First-principles data

compound; symmetry; system; functional; calculated band-gap energy [eV]; experimental value
SrCaAuAg; F-43m; -; DFT-LDA; 0.00; -
La2Cu4InGa3; P-4m2; -; r2SCAN meta-GGA; 0.00; -
InUBr6; C2/m; -; HSE06 hybrid DFT; 1.49; -
Bi2Ge2S5; Pnma; -; r2SCAN+rVV10; 1.30; -
Ba2TaAs3; Cmcm; -; HSE06 hybrid DFT; 0.00; -
Ru4Ni3; -; thin film exposing the (100) face, slab thickness ca. 8 Å, Miller indices {221} in the underlying cubic lattice, Fe substitution at the outermost Ru positions; DFT (PBEsol); 0.00; -
FeGeF6; P-1; -; HSE06 hybrid DFT; 3.57; -
trigonal yttrium oxyfluoride; -; -; DD-RSH-CAM with spin-orbit coupling; 8.53; band gap 7.2 eV (powder)
antimonselite (antimony selenide); -; shear strain of +3% between the [001] and [010] directions; r2SCAN+D3(BJ); 1.09; unstrained Sb2Se3 (Pnma): band gap 1.2 eV (300 K)
ZrCd7Sn8Sb8As8; P1; -; HSE06 hybrid DFT; 0.00; -
CdBi2S4; R-3m; -0.75% uniaxial strain along [1-100]; rev-vdW-DF2; 0.76; -
Ca2ZnSO6; R-3; -; HSE06 hybrid DFT; 3.96; -
Y2Ni3IrAs4; P-4m2; -; r2SCAN meta-GGA; 0.00; -
Cs2SeS; P21/c; -; r2SCAN+rVV10; 2.05; -
Ce2PCl2; P-3m1; -; HSE06 hybrid DFT; 0.00; -
Si3Ge4; C2/m; under an applied pressure of 4 GPa; SCAN; 0.70; -